P2/c Lu2WO6(101) covered by Cmcm ZrSi2(010)
functional: r2SCAN+rVV10
remark: this method failed a lab check: work of separation
work of separation: 2.38 J/m^2

trigonal Mg1 S6 Ti3 (P-3m1)
functional: HSE06
calculated band gap: 0.71 eV

hexagonal LiZnSb (P63mc)
functional: r2SCAN
mean Bader effective charge Q_B of Li: 0.89 e
mean Bader effective charge Q_B of Zn: 0.12 e
mean Bader effective charge Q_B of Sb: -1.01 e

triclinic Sc2S3 (discandium trisulfide) (P-1), Zr substituting for Sc, 2i site, fractional coordinates 0.33, 0.84, 0.48, growth regime where this defect forms most readily
functional: r2SCAN with HSE06 band edges
remark: further charges may be stable
formation energy at the VBM for charge state +1: -1.64 eV

Mo2P3As (Cm), (010) surface, 9.4 Å film
functional: r2SCAN
density of states within about 0.2 eV of the Fermi energy: 0.648 states/eV per atom

tetragonal Cd1 K1 O2 Rb1 (I4mm)
functional: r2SCANh
calculated band gap: 2.77 eV

hexagonal Ca3 N3 Re1 (P6_3/m)
functional: r2SCAN
E_f: -0.93 eV/atom

triclinic Hf3 O12 Sc4 (P-1)
functional: r2SCAN
E_ST (electron): 0.48 eV
electron polaron level depth (E_CBM − ε_pol): 1.43 eV
Sc-centered electron polaron level depth: 1.43 eV

monoclinic K2 Li1 Nb1 O4 (P2_1/c)
functional: r2SCAN
hole effective mass along the b axis: 21 m_e
hole mass 12° off the a-axis: 22 m_e
hole effective mass at 12° from the normal to the ab plane: 39 m_e

trigonal Er2 Ge1 I2 (P-3m1)
functional: r2SCAN+rVV10
mean Bader effective charge Q_B of Er: 1.71 e
mean Bader effective charge Q_B of Ge: -2.03 e
mean Bader effective charge Q_B of I: -0.69 e

monoclinic Bi2 S1 Te2 (Cm)
functional: HSE06@PBE
calculated band gap: 0.82 eV
measured: Bi2 S1 Te2 (R-3m): band gap = 0.22 eV (polycrystal, from the Seebeck coefficient against temperature)

Th3P4-type La3Se4, Zr substituting for La, 1/12 substitution
functional: HSE06
density of states within about 0.4 eV of the Fermi energy: 0.339 states/eV per atom

tetragonal S5 Sr4 Y1 (I4/m)
functional: r2SCAN+rVV10
N(E_F): 0.24 per eV per atom

tetragonal TlInSe2 (I4/mcm), electrons
functional: HSE06 + SOC
highest power factor normalised by the relaxation time at 300 K: 3.3 ×10¹⁰ W/(m K² s)
highest power factor normalised by the relaxation time at 600 K: 11 ×10¹⁰ W/(m K² s)
highest power factor normalised by the relaxation time at 900 K: 21 ×10¹⁰ W/(m K² s)

cubic Br6 Cs2 Li1 Sb1 (Fm-3m)
functional: r2SCAN+rVV10
density of states effective mass for electrons: 1.4 m_e
conduction-band effective DOS at 300 K: 4.3e+19 cm⁻³
gap to the next-higher conduction band: 0.91 eV
hole effective mass: 1.2 m_e
hole DOS effective mass: 4.5 m_e
valence band effective density of states N_v at 300 K: 2.4e+20 cm⁻³

Mg8Pd2Pt (C2/m)
functional: r2SCAN
ħω_p (intraband, unscreened): 6.10 eV
minimum unscreened ħω_p over polarizations: 5.41 eV
lowest plasmon energy: 12.08 eV
Q_LSP (−ε′/ε″) at 633 nm: 1.3
solar-weighted absorptance of an optically thick sample: 22 %
visible transmittance T_vis at a film thickness of 10 nm: 33 %